Computed values

| Crystal | Symmetry | Case | Theory | Remark | Result | experimental value |
|---|---|---|---|---|---|---|
| trigonal Pd3As2S8 | No. 164 | - | r2SCAN and r2SCAN+rVV10 | - | maximum polar LO phonon wavenumber 536 1/cm | - |
| monoclinic ordered Zr0.5Hf0.5WC2 | No. 12 | - | BLYP | - | average volume per atom 11.9 A^3/atom | - |
| tetragonal CsCuF4 | No. 140 | - | r²SCAN | - | average Bader volume per Cs atom 35.4 Å^3; average Bader volume per Cu atom 11.0 Å^3; average Bader volume per F atom 16.8 Å^3 | - |
| Ti4NiPd | Cmmm | - | PET-OMat-S (machine-learned potential) | - | incompressibility 137 GPa | - |
| orthorhombic YAsTe | No. 62 | - | HSE06 with spin–orbit coupling | - | intrinsic Sbb(300 K) -20 μV K⁻¹; intrinsic Sbb(600 K) -49 μV K⁻¹; intrinsic Sbb(900 K) -72 μV K⁻¹ | - |
| Ag2GeSiS4 | Fmm2 | - | r²SCAN | - | average electron effective mass 0.41 mₑ | - |
| trigonal Ti6Al2N(10-11) | No. 164 | 2 Ti termination above TiAl | r²SCAN | - | shift of the outer Ti atoms toward the vacuum, relative to the slab midplane -0.12 Å | - |
| K2MgCl4 | I4/mmm | electrons | HSE06 with spin–orbit coupling | - | peak relaxation-time-normalized power factor at 300 K 2.7 ×10¹⁰ W/(m K² s); peak relaxation-time-normalized power factor at 600 K 7.3 ×10¹⁰ W/(m K² s); peak relaxation-time-normalized power factor at 900 K 13 ×10¹⁰ W/(m K² s) | - |
| hexagonal NbRu3 | No. 194 | - | r²SCAN | - | mean density of states in a window of roughly ±0.4 eV centred on EF 1.132 states/eV per atom | - |
| tetragonal Sr3Zr2O7 | No. 139 | - | HSE06 | - | calculated min. direct gap 5.03 eV; calculated Eg (with SOC) 4.75 eV | - |
| Hf3Cu4Si2 | P-62m | - | r²SCAN | - | maximum phonon energy 48 meV | - |
| tetragonal UNF | No. 129 | - | r²SCAN | - | shortest U–N bond length 2.28 Å; shortest U–F bond length 2.60 Å | - |
| monoclinic Ba2Yb(BO3)2Cl | No. 11 | - | HSE06 | - | calculated min. direct gap 4.69 eV | - |
| Ba3Al(BO3)3 | R-3 | B on Al's site | DD-RSH-CAM | - | trap level Et − Ev (0/1-) 6.77 eV; trap depth Ec − Et (0/1-) 1.50 eV; trap level Et − Ev (1-/2-) 6.83 eV; trap depth Ec − Et (1-/2-) 1.43 eV; trap level Et − Ev (2-/3-) 7.46 eV; trap depth Ec − Et (2-/3-) 0.81 eV | - |
| orthorhombic TiRh6In5 | No. 65 | - | r²SCAN | - | plasma energy 3.52 eV; √⟨v_F²⟩ 4.88 ×10⁵ m/s; product of resistivity and mean free path 20.3 ×10⁻¹⁶ Ω m²; lowest plasma frequency ωp 2.71 eV; Drude plasma energy (maximum over directions) 4.66 eV; resistivity × MFP along the best axis 11.4 ×10⁻¹⁶ Ω m² | - |
| rhombohedral MgPtO3 | No. 161 | mobile electrons | HSE06 with spin–orbit coupling | - | peak relaxation-time-normalized power factor at 300 K 27 ×10¹⁰ W/(m K² s); peak relaxation-time-normalized power factor at 600 K 61 ×10¹⁰ W/(m K² s); peak relaxation-time-normalized power factor at 900 K 82 ×10¹⁰ W/(m K² s) | - |
| orthorhombic ordered YCo4Si0.5Ge0.5 | No. 71 | - | r²SCAN | - | average volume per atom 14.1 A^3/atom | - |
| CdZn2(BO3)2 | P1 | - | r²SCAN | - | distance to the convex hull 32 meV/atom; atomization energy per atom 5.05 eV/atom; ρ 4.90 g/cm³ | - |
| orthorhombic niobium(IV) telluride | No. 63 | - | optB86b-vdW | - | total magnetic moment per atom 0.00 μB per atom | - |
| monoclinic Ba2NdMoO6 | No. 12 | - | r2SCAN+U | - | average Bader volume per Ba atom 23.4 Å^3; average Bader volume per Nd atom 15.8 Å^3; average Bader volume per Mo atom 9.2 Å^3; average Bader volume per O atom 14.1 Å^3 | - |
| α-perfluoromethane | - | P = 4 GPa | LDA | doubtful: the pseudopotential, basis or grid may have caused an error | average volume per atom 9.3 A^3/atom | CF4 (C2/c) at ambient pressure: volume 13.28 Å³/atom (diffraction) |
| orthorhombic MoSi2O7 | No. 30 | - | r2SCAN+rVV10 | - | ΔHf -2.60 eV/atom | - |
| Y3Ni2Pd | P4/mmm | - | r²SCAN | - | average Bader volume per Y atom 15.6 Å^3; average Bader volume per Ni atom 23.1 Å^3; average Bader volume per Pd atom 26.3 Å^3 | - |
| monoclinic Na5Pd2Tl5 | No. 12 | - | r²SCAN | - | incompressibility 28 GPa | - |